DFT results

trigonal Cr2SiMoC4 (P3m1)
functional: PET-OMat-S (machine-learned potential)
elastic constant C44: 28.76 GPa
Poisson's ratio (Hill average): 0.364
longitudinal speed of sound in a polycrystal: 6.952 km/s
transverse speed of sound in a polycrystal: 3.211 km/s
elastic Debye temperature: 479.7 K

tetragonal HfTiCo2Pd2In2 (P4/nmm), 2 + 2 superlattice
functional: PET-OMat-S (machine-learned potential)
elastic constant C44: 73.48 GPa
Poisson's ratio (Hill average): 0.367
longitudinal speed of sound in a polycrystal: 4.387 km/s
transverse speed of sound in a polycrystal: 2.010 km/s
elastic Debye temperature: 267.7 K

tetragonal W7Ge (I4/mmm)
functional: PET-OMat-S (machine-learned potential)
elastic constant C44: 112.5 GPa
Poisson's ratio (Hill average): 0.342
longitudinal speed of sound in a polycrystal: 4.739 km/s
transverse speed of sound in a polycrystal: 2.324 km/s
elastic Debye temperature: 308.5 K

tetragonal La3RhTe2 (I4/mmm)
functional: PET-OMat-S (machine-learned potential)
elastic constant C44: 18.74 GPa
Poisson's ratio (Hill average): 0.305
longitudinal speed of sound in a polycrystal: 3.469 km/s
transverse speed of sound in a polycrystal: 1.838 km/s
elastic Debye temperature: 192.3 K

Ti4CuC2Sb (P-6m2)
functional: PET-OMat-S (machine-learned potential)
remark: doubtful: the cell is unstable against strain in DFT
elastic constant C44: 50.22 GPa
Poisson's ratio (Hill average): 0.309
longitudinal speed of sound in a polycrystal: 5.944 km/s
transverse speed of sound in a polycrystal: 3.126 km/s
elastic Debye temperature: 431.1 K

tetragonal Ti5WRu4 (P4/mmm)
functional: PET-OMat-S (machine-learned potential)
elastic constant C44: 82.45 GPa
Poisson's ratio (Hill average): 0.300
longitudinal speed of sound in a polycrystal: 5.975 km/s
transverse speed of sound in a polycrystal: 3.194 km/s
elastic Debye temperature: 431.6 K

K2CdSnCl6 (R-3)
functional: PET-OMAD-S (machine-learned potential)
elastic constant C44: 6.53 GPa
highest zone-centre vibration of the computed cell: 250.8 cm⁻¹
Poisson's ratio (Hill average): 0.384
longitudinal speed of sound in a polycrystal: 3.430 km/s
transverse speed of sound in a polycrystal: 1.488 km/s
elastic Debye temperature: 163.2 K

rhombohedral ScNbP2 (R3m)
functional: MACE-MPA-0 (machine-learned potential)
elastic constant C44: 92.84 GPa
Poisson's ratio (Hill average): 0.208
longitudinal speed of sound in a polycrystal: 6.493 km/s
transverse speed of sound in a polycrystal: 3.942 km/s
elastic Debye temperature: 503.8 K

trigonal SrSnTeO6 (P312)
functional: MACE-MPA-0 (machine-learned potential)
elastic constant C44: 32.10 GPa
Poisson's ratio (Hill average): 0.286
longitudinal speed of sound in a polycrystal: 5.215 km/s
transverse speed of sound in a polycrystal: 2.854 km/s
elastic Debye temperature: 381.9 K

tetragonal Co2MnGa (P4/mmm), started as P4/mmm (form 2)
functional: SevenNet-l3i5 (machine-learned potential)
remark: doubtful: it relaxed to a cell whose proportions differ from the given one's by over 8%
elastic constant C44: 109.6 GPa
energy relative to the P4/mmm (form 1) structure: 41.24 meV/atom
Poisson's ratio (Hill average): 0.311
longitudinal speed of sound in a polycrystal: 4.614 km/s
transverse speed of sound in a polycrystal: 2.414 km/s
elastic Debye temperature: 353.0 K
experiment: Co2MnGa (L21 full Heusler, Fm-3m): Debye temperature 360 K (single crystal, calorimetric, specific heat)

tetragonal V3Ta2Al (P4/mmm)
functional: PET-OMat-S (machine-learned potential)
elastic constant C44: 56.89 GPa
Poisson's ratio (Hill average): 0.341
longitudinal speed of sound in a polycrystal: 4.947 km/s
transverse speed of sound in a polycrystal: 2.429 km/s
elastic Debye temperature: 325.8 K

In4Al2As3Sb3 (P3m1)
functional: PET-OMat-S (machine-learned potential)
elastic constant C44: 19.62 GPa
Poisson's ratio (Hill average): 0.294
Vickers hardness (empirical estimate): 3.224 GPa
longitudinal speed of sound in a polycrystal: 3.844 km/s
transverse speed of sound in a polycrystal: 2.077 km/s
elastic Debye temperature: 220.1 K

TiCrIr6 (P4/mmm)
functional: SevenNet-l3i5 (machine-learned potential)
elastic constant C44: 187.8 GPa
Poisson's ratio (Hill average): 0.302
longitudinal speed of sound in a polycrystal: 5.321 km/s
transverse speed of sound in a polycrystal: 2.833 km/s
elastic Debye temperature: 388.7 K

rhombohedral Co5Pd2Ni (R3m)
functional: EAM (force field)
elastic constant C44: 52.10 GPa
Poisson's ratio (Hill average): 0.346
longitudinal speed of sound in a polycrystal: 5.090 km/s
transverse speed of sound in a polycrystal: 2.468 km/s
elastic Debye temperature: 358.1 K

hexagonal ZrFe2Sb (P63/mmc)
functional: PET-OMat-S (machine-learned potential)
remark: not the ground state
elastic constant C44: 47.18 GPa
Poisson's ratio (Hill average): 0.303
longitudinal speed of sound in a polycrystal: 4.933 km/s
transverse speed of sound in a polycrystal: 2.624 km/s
elastic Debye temperature: 344.0 K

trigonal Cs2RhF6 (P-3m1)
functional: GGA-PBEsol
elastic constant C44: 8.35 GPa
largest spin moment on one atom: 0.588 μB
Poisson's ratio (Hill average): 0.307
longitudinal speed of sound in a polycrystal: 2.649 km/s
transverse speed of sound in a polycrystal: 1.398 km/s
elastic Debye temperature: 176.6 K

trigonal SrHfP2O8 (P-3)
functional: SevenNet-l3i5 (machine-learned potential)
elastic constant C44: 38.25 GPa
Poisson's ratio (Hill average): 0.292
longitudinal speed of sound in a polycrystal: 5.139 km/s
transverse speed of sound in a polycrystal: 2.786 km/s
elastic Debye temperature: 380.2 K

rhombohedral Hg8S6SeTe (R3m)
functional: GGA-PBEsol
elastic constant C44: 12.42 GPa
Poisson's ratio (Hill average): 0.378
longitudinal speed of sound in a polycrystal: 3.114 km/s
transverse speed of sound in a polycrystal: 1.378 km/s
elastic Debye temperature: 154.7 K

CuPd2In3 (P-3m1)
functional: SevenNet-0 (machine-learned potential)
elastic constant C44: 8.41 GPa
Poisson's ratio (Hill average): 0.458
longitudinal speed of sound in a polycrystal: 3.551 km/s
transverse speed of sound in a polycrystal: 0.991 km/s
elastic Debye temperature: 128.8 K

hexagonal ScZrCu4Ga2 (P-6m2)
functional: MACE-MPA-0 (machine-learned potential)
elastic constant C44: 54.37 GPa
Poisson's ratio (Hill average): 0.300
longitudinal speed of sound in a polycrystal: 5.196 km/s
transverse speed of sound in a polycrystal: 2.777 km/s
elastic Debye temperature: 369.3 K

rhombohedral Nb2AuC (R-3m)
functional: MACE-MPA-0 (machine-learned potential)
elastic constant C44: 56.94 GPa
Poisson's ratio (Hill average): 0.315
longitudinal speed of sound in a polycrystal: 4.409 km/s
transverse speed of sound in a polycrystal: 2.290 km/s
elastic Debye temperature: 308.2 K